DFT-HSE06 run on TiW2Al5 (space group P4/mmm), neutral Al-on-W antisite (next to 12 Al), 32-atom cell finished: density of states within about 0.4 eV of the Fermi level = 0.355 states/eV per atom
r2SCAN with HSE06 band edges run on orthorhombic perovskite SrHfO₃ (space group Pnma), N atom occupying an O lattice site, 8d site (0.22, 0.54, 0.72) (remark: further charges may be stable) finished: transition level above valence band (+3/+2) = 1.12 eV, transition level below conduction band (+3/+2) = 4.74 eV, transition level above valence band (+2/0) = 1.71 eV, transition level below conduction band (+2/0) = 4.15 eV, transition level above valence band (0/-1) = 2.23 eV, transition level below conduction band (0/-1) = 3.63 eV
r2SCAN with spin–orbit coupling run on GeAs2-type SiP₂, free holes finished: Seebeck coefficient at 600 K (doping 1e+18 per cm³) = 645 μV/K, Seebeck coefficient at 600 K (doping 1e+19 per cm³) = 447 μV/K, Seebeck coefficient at 600 K (doping 1e+20 per cm³) = 254 μV/K, Seebeck coefficient at 600 K (doping 1e+21 per cm³) = 90 μV/K
r2SCAN+rVV10 run on CdIn₃AsSe₄ (space group P1) finished: volume = 28.6 Å³/atom
DFT-r2SCAN run on ScTi₂B₄C(101̄3) surface (space group P6₃/mmc) finished: surface energy = 3.09 J/m2
DFT-HSE06 run on LaLu0.75Sc0.25O3 (space group Pnma), random alloy finished: calculated band gap with spin-orbit coupling = 5.84 eV, calculated least direct gap = 6.13 eV, calculated gap bowing = 0.93 eV, bowing with spin-orbit coupling = 1.23 eV
DFT-r2SCAN run on NaCl-type SrO (remark: without LO-TO splitting) finished: highest zone-center phonon = 214 cm-1 [experimental value: highest zone-centre phonon = 227 cm⁻¹ (infrared dielectric response)]
HSEsol run on Ir₄PtAl₅ (space group P4/mmm) finished: density of states within about 0.2 eV of the Fermi level = 0.117 states/eV per atom
r2SCAN+U run on PrVO3 (space group P21/c) finished: net moment without 4f moments = 0.00 μB per formula unit
DFT-HSE06 run on tetradymite (Bi2Te2S) (space group R-3m), F on Te's site (remark: further charges may be stable) finished: transition level above valence band (+1/0) = 0.78 eV, transition level below conduction band (+1/0) = 0.00 eV
CHGNet 0.3.0 (machine-learned potential) run on ordered CdS₀.₅Se₀.₅ (space group I4₁/amd), under biaxial strain of -0.75% in the (001) plane finished: lowest optical phonon at the zone centre (negative if imaginary) = -84.74 cm⁻¹
r2SCAN+D4 run on Fe2SiO4 (space group Pnma) finished: formation energy = -2.06 eV/atom [experimental value: formation enthalpy = -1438 kJ/mol (fayalite, 298.15 K)]
DFT-PBEsol run on SiGe (space group R-3m), +0.75% biaxial strain in the (0001) plane finished: volume = 21.6 Å³/atom
r2SCAN shifted to the HSE06 gap with spin–orbit coupling run on Cs4Na2BiAs (space group P-6m2) finished: refractive index at long wavelengths = 2.85, electronic permittivity = 8.12, refractive index at 589 nm = 2.56, birefringence at long wavelengths = 0.187, birefringence at 589 nm = 0.114, onset of direct absorption at 1 per μm = 0.81 eV
HSE06 with spin–orbit coupling run on InAs/Hg₀.₁₂₅Cd₀.₃₁₂₅Mg₀.₅₆₂₅Se heterojunction, coherently strained to (110)-oriented InAs finished: hole barrier from the first layer into the second = 1.209 eV, calculated first layer's gap = 0.300 eV, calculated second layer's gap = 2.072 eV
DD-RSH-CAM run on CaMg2CdO4 (space group Cmmm), -3% biaxial strain in the (001) plane finished: calculated band gap = 5.44 eV
r2SCAN with spin–orbit coupling run on La3CuSiSe7 (space group P63), electrons finished: Seebeck coefficient at 900 K (doping 1e+18 per cm³) = -635 μV/K, Seebeck coefficient at 900 K (doping 1e+19 per cm³) = -437 μV/K, Seebeck coefficient at 900 K (doping 1e+20 per cm³) = -240 μV/K, Seebeck coefficient at 900 K (doping 1e+21 per cm³) = -56 μV/K
DFT-r2SCAN run on MgV₂O₆ (space group C2/m) finished: rms displacement at 298 K (Mg, a) = 0.096 Å, rms displacement at 298 K (Mg, b) = 0.098 Å, rms displacement at 298 K (Mg, c) = 0.091 Å, rms displacement at 298 K (V, a) = 0.087 Å, rms displacement at 298 K (V, b) = 0.067 Å, rms displacement at 298 K (V, c) = 0.069 Å
r2SCAN+U run on La₂MnAlO₆ (space group P4/mmm) finished: elastic constant (C11) = 336 GPa, elastic constant (C12) = 119 GPa, elastic constant (C13) = 147 GPa, elastic constant (C33) = 295 GPa, elastic constant (C44) = 121 GPa, elastic constant (C66) = 128 GPa
DFT-r2SCAN run on BaZn₄Ge₃ (space group P4/mmm) finished: interband ε2 (3 eV) = 23, interband ε2 (5 eV) = 6.5
r2SCAN+U run on Li₄Fe₃AlO₈ (space group P4̄m2) finished: bulk modulus = 145 GPa
r2SCAN and r2SCAN+rVV10 run on CdZn₄Te₄S (space group Imm2) finished: electronic permittivity = 7.39, ionic permittivity = 2.87, refractive index = 2.72, birefringence = 0.025, reflectance below the gap = 0.214, electronic polarisability = 44.5 Å³ per formula unit
r2SCAN+rVV10 run on Rb₂U₃S₆ (space group C2/m) finished: magnetic moment = 0.73 μB/atom
r2SCAN+rVV10 run on P63/mmc C(0001) on Pm-3m Na3OCl(100) finished: shortest distance across = 3.17 Å, interface dipole = 0.172 eV